DFT-PBE gives lillianite (Pb3Bi2S6) a volume of 26.7 Å³/atom. In the lab, it shows a volume of 25.89 Å³/atom (diffraction).

MACE-MPA-0 (machine-learned potential) predicts that In3Ga3PAs5 (R3) has a shear modulus (Hill average) of 26.22 GPa, a Young's modulus (Hill average) of 67.83 GPa, an elastic constant C11 of 89.06 GPa, an elastic constant C12 of 42.61 GPa, an elastic constant C13 of 28.13 GPa and an elastic constant C33 of 117.3 GPa.